With r2SCAN+rVV10, we obtain for La4SiPS2 in P2/m a Bader partial charge averaged over La sites of 1.63 e, a Bader partial charge averaged over Si sites of -1.84 e, a Bader partial charge averaged over P sites of -1.79 e and a Bader partial charge averaged over S sites of -1.45 e.

Calculations on marcasite-type osmium diphosphide with r2SCAN yield a largest ω<sub>LO</sub> among the polar modes of 421 cm-1.

With r2SCAN with spin–orbit coupling, we obtain for mobile electrons in orthorhombic dizinc stannate in Cmmm, no. 65 a Seebeck coefficient (1e+18 cm⁻³ doping, 900 K) of -439 uV/K, a Seebeck coefficient (1e+19 cm⁻³ doping, 900 K) of -247 uV/K and a Seebeck coefficient (1e+20 cm⁻³ doping, 900 K) of -93 uV/K.

Calculations on LaRh2Bi2 in P21/m with r2SCAN yield a N(E<sub>F</sub>) of 0.64 per eV per atom.

Calculations on the (001) surface of Ce3B2N4 in Immm (ending in Ce over 2 N) with r2SCAN yield an out-of-plane displacement of outer cerium atoms (positive away from the slab centre) of -0.18 Å.

With r2SCAN+rVV10, we obtain for tetragonal Y<sub>5</sub>SbAs<sub>4</sub> in I4/m, no. 87 a 4d-projected electron count per Y site in the occupied bands of 1.9, a 5s-projected electron count per Sb site in the occupied bands of 1.5, a Sb 5s-band center vs. E<sub>F</sub> (occupied states) of -9.11 eV, a 5p-projected electron count per Sb site in the occupied bands of 3.9, a Sb 5p-band center vs. E<sub>F</sub> (occupied states) of -2.15 eV and a 4s-projected electron count per As site in the occupied bands of 1.5.

Calculations on monoclinic RbLiTiS<sub>3</sub> in C2/c, no. 15 with r2SCAN with spin–orbit coupling yield a valence-band spin-splitting energy of 0.00 meV, a coefficient α of the SOC-induced valence-band spin splitting of 0.00 eV Å, a conduction-electron spin splitting of 0.00 meV and a conduction-band spin-splitting coefficient α of 0.00 eV Å.

Calculations on La replacing Ca in tetragonal lithium calcium germanate in I-42m, no. 121 (at the chemical potential limit most favorable to the defect) with r2SCAN with HSE06 band edges yield a formation energy for E<sub>F</sub> in the middle of the band gap of -0.29 eV.

With HSE06, we obtain for the (001) surface of Ba4Zr3TiO12 in P4/mmm (ending in ZrO2 over BaO, ZrO2, BaO and ZrO2, from the bulk band edges) a valence band maximum below the vacuum level of 6.23 eV.

Calculations on the (100) orthorhombic CuBiO<sub>3</sub> surface in Pnma, no. 62 (t<sub>film</sub> = 13.2 Å) with HSE06 yield a calculated E<sub>g</sub> of 0.00 eV.

Calculations on p-type transport in cubic InAl<sub>3</sub>Sb<sub>4</sub> in P-43m, no. 215 with HSE06 with spin–orbit coupling yield a Seebeck coefficient (1e+18 cm⁻³ doping, 600 K) of 531 uV/K, a Seebeck coefficient (1e+19 cm⁻³ doping, 600 K) of 335 uV/K, a Seebeck coefficient (1e+20 cm⁻³ doping, 600 K) of 157 uV/K and a Seebeck coefficient (1e+21 cm⁻³ doping, 600 K) of 55 uV/K.

With r2SCAN, we obtain for orthorhombic Fe<sub>2</sub>Ni in Cmcm, no. 63 a phonon cutoff frequency of 321 cm-1, an arithmetic mean of the phonon frequencies of 209 cm-1, a Debye temperature θ<sub>D</sub> from the average phonon frequency of 401 K, a width of the largest phonon bandgap of 0 cm-1, a zero-point vibrational energy (ZPVE) of 38.8 meV/atom and a constant-volume specific heat capacity at 298 K of 0.401 J g⁻¹ K⁻¹. Experiment gives Fe2Ni (alloy, Fm-3m) a Debye temperature of 372.7 K (from elastic constants, from ultrasonic elastic constants at 298 K).